| formula | space group | method | magnetization due to electron spin [T] | experiment |
|---|---|---|---|---|
| orthorhombic Fe4MnSi3 | Amm2, no. 38 | r2SCAN with spin–orbit coupling | 1.31 | Fe4MnSi3 (alloy, P63/mcm): saturation moment per atom 0.9523 μB (20 K, vibrating-sample magnetometry) |
| tetragonal Al2Fe5V | I4/mmm, no. 139 | r2SCAN with spin–orbit coupling | 1.26 | - |
| tetragonal Ru3Si2V | P4/mmm, no. 123 | r2SCAN with spin–orbit coupling | 0.18 | - |
| rhombohedral Ni9Sr2Y | R-3m, no. 166 | r2SCAN with spin–orbit coupling | 0.16 | - |
| WNi2Rh3 | Cmmm | r2SCAN with spin–orbit coupling | 0.25 | - |
| orthorhombic CuNi5Pd6 | Immm, no. 71 | r2SCAN with spin–orbit coupling | 0.47 | - |
| ScNi15Zn4 | P4/mmm | r2SCAN with spin–orbit coupling | 0.34 | - |
| LiCdWF8 | I-4 | r2SCAN with spin–orbit coupling | 0.09 | - |
| monoclinic CoFe3 | P21/m, no. 11 | r2SCAN with spin–orbit coupling | 2.49 | CoFe3 (phase not stated): saturation magnetisation 2.504 T (298 K) |
| MnNi2 | I41/amd | r2SCAN with spin–orbit coupling | 1.66 | - |
| hexagonal CCr5Ge3 | P63/mcm, no. 193 | r2SCAN with spin–orbit coupling | 0.89 | - |
| tetragonal Ga2MgRu4Sc | P4/mmm, no. 123 | r2SCAN with spin–orbit coupling | 0.19 | - |